First-principles data

We ran LDA on a freestanding sheet of 1T-HfSe2 [P-3m1] (1-layer slab) and found that its energy of cleavage is 0.2 J m-2.
We ran r2SCAN on hcp Rb [P63/mmc] and found that its cell volume per atom is 95 Å³ per atom. Measurements on Rb (Im-3m) find a volume of 88.23 Å³/atom (77 K, diffraction).
When wurtzite-stannite Cu2ZnSiS4 is calculated with r2SCAN, the magnetic moment per atom is 0.0 μB/atom.
When La2O3 [R-3c] is calculated with r2SCAN, the crystallographic density D_x is 6.14 g/cm^3 and the energy of cohesion is 6.91 eV atom⁻¹. Experiment gives La2O3 (P-3m1) a density of 6.58 g/cm³ and a cohesive energy of 7.04 eV per atom.
When Li2ZnCl4 [I-42m] is calculated with r2SCAN, the largest squared coupling factor of the longitudinal thickness mode is 3.0 %, the maximum longitudinal piezoelectric coefficient d_33 is 9.2 pC/N, the maximum longitudinal piezoelectric stress coefficient is 0.19 C m⁻², the largest transverse piezoelectric stress coefficient e31,f of a film clamped in plane is 0.20 C m⁻², the maximum longitudinal piezoelectric voltage coefficient is 218.4 mV m/N and the highest thin-film figure of merit for energy harvesting (e31,f²/ε) is 0.9 GPa.
We ran r2SCAN on NdIrSi [I41md] and found that its crystallographic density D_x is 9.63 g/cm^3, its E_compound − E_competing phases is 39 meV/atom and its total density of states (TDOS) at E_F is 0.41 per eV per atom.
We ran PBEsol on KCu2S2 [P-3m1] and found that its line resistivity at 8 nm linewidth and 300 K (square cross-section) is 43.6 μΩ·cm.
When rock-salt TiC [Fm-3m] (+3.38% shear strain between [110] and [001]) is calculated with r2SCAN, the electron-phonon resistivity at 300 K is 12 μΩ·cm. Experiment gives unstrained TiC (Fm-3m) a resistivity of 70 μΩ cm (ceramic, 293 K).
We ran r2SCAN on SmCuAs2 [P4/nmm] (remark: 4f moments left out) and found that its magnetic moment per atom is 0.0 μB/atom.
We ran r2SCAN+U on RbVF3 [P63/mmc] and found that its cell volume per atom is 17 Å³ per atom. As measured, RbVF3 (Pm-3m) has a volume of 14.63 Å³/atom (diffraction).
When Cd2ReO4 [Imm2] is calculated with r2SCAN, the crystallographic density D_x is 8.55 g/cm^3, the E_compound − E_competing phases is 81 meV/atom and the energy of cohesion is 4.35 eV atom⁻¹.
We ran r2SCAN+rVV10 on NaScS2 [R-3m] and found that its cell volume per atom is 20 Å³ per atom.
When YGaN2 [P-4m2] (-3% equibiaxial strain in (001)) is calculated with LDA, the electron band mass is 0.24 m0.
When Ru3OsSi4 [Im-3m] is calculated with PET-OMAD-S (machine-learned potential), the isotropic aggregate V_S is 3.406 km s⁻¹ and the Debye temperature derived from elastic moduli is 489.5 K.
We ran PBEsol on Sc2Si [P63/mmc] (on the lattice of Sc2Al) and found that its lowest zone-center optical phonon frequency (negative if imaginary) is 129.6 cm⁻¹.
When PtAl [P-6m2] is calculated with PBE, the crystallographic density D_x is 12.08 g/cm^3, the E_compound − E_competing phases is 237 meV/atom, the energy of cohesion is 5.28 eV atom⁻¹ and the total density of states (TDOS) at E_F is 0.25 per eV per atom. In the lab, PtAl (P213) shows a density of 12.8 g/cm³ (X-ray).
When Mn3Ge2O8 [C2] is calculated with r2SCAN+U, the maximum on-site magnetic moment is 4.16 μB, the magnetization is 0.00 T and the magnetic energy difference ΔE = E_other − E_FM (lowest-energy other order) is -7 meV per magnetic atom.
When GeS [R3m] is calculated with PBE, the cell volume per atom is 21 Å³ per atom. In experiments on GeS (Pnma), the volume is 20.54 Å³/atom (diffraction).
We ran r2SCAN on Fe7Pt2Ga [Cmmm] and found that its calculated bandgap is 0.0 eV.
We ran r2SCAN+rVV10 on LiSr3BeAs3 [P21/m] and found that its cell volume per atom is 25 Å³ per atom.
When GaAlAs2 [R-3m] is calculated with PBEsol, the lowest zone-center optical phonon frequency (negative if imaginary) is 93.85 cm⁻¹.
When H at an interstitial site in CsErZnSe3 [Cmcm] is calculated with r2SCAN+rVV10, against HSE06's band edges (remark: 4f levels left out), the deepest defect transition level, from the nearer of the VBM and CBM is 1.37 eV, the donor ionization energy ΔE_D from the conduction band edge is 1.37 eV and the acceptor level position above E_v is 1.68 eV.
We ran r2SCAN on Ge4Ir6As4S9 [Cmc21] and found that its magnetic moment per atom is 0.0 μB/atom.
We ran TPSS on RuTaAl2 [I4/mmm] and found that its bulk resistivity × MFP, basal plane is 7.313 10⁻¹⁶ Ω m² and its c-axis resistivity scaling figure of merit (ρ_0λ) is 6.590 10⁻¹⁶ Ω m².
We ran HSE06 on CsGaBr3 [Fm-3m] and found that its calculated bandgap is 1.1 eV.
We ran AM05 on ScAuGe [P63mc] (-4.5% biaxial strain in the (0001) plane, other dimensions held) and found that its strain energy is 86.64 meV/atom and its ⟨σ_∥⟩ (tension positive) is -18.98 GPa.
We ran PW91 on CaC2-I [I4/mmm] (+1.5% uniaxial strain along [110]) and found that its cell volume per atom is 16 Å³ per atom. As measured, unstrained CaC2 (P-1) has a volume of 16.32 Å³/atom (diffraction).
We ran r2SCANh on SrZn2As2 [P-3m1] and found that its calculated minimum direct band gap is 1.23 eV and its crystallographic density D_x is 5.48 g/cm^3.
We ran r2SCAN on Sr4Au7Sn9 [P-4m2] and found that its crystallographic density D_x is 9.02 g/cm^3, its E_compound − E_competing phases is 18 meV/atom, its energy of cohesion is 3.57 eV atom⁻¹ and its total density of states (TDOS) at E_F is 0.34 per eV per atom.
We ran HSE06 on monoclinic Ag2CO3 and found that its calculated minimum direct band gap is 2.66 eV.
When Mg2IrH3 [P4/mmm] is calculated with r2SCAN, the ΔH_f is -0.4 eV atom⁻¹.
When NaI [P63/mmc] is calculated with r2SCAN+rVV10 (remark: without LO-TO splitting), the top zone-centre optical mode is 146 cm⁻¹. In the lab, NaI (Fm-3m) shows a highest zone-centre phonon of 115 cm⁻¹ (film, far-infrared transmission).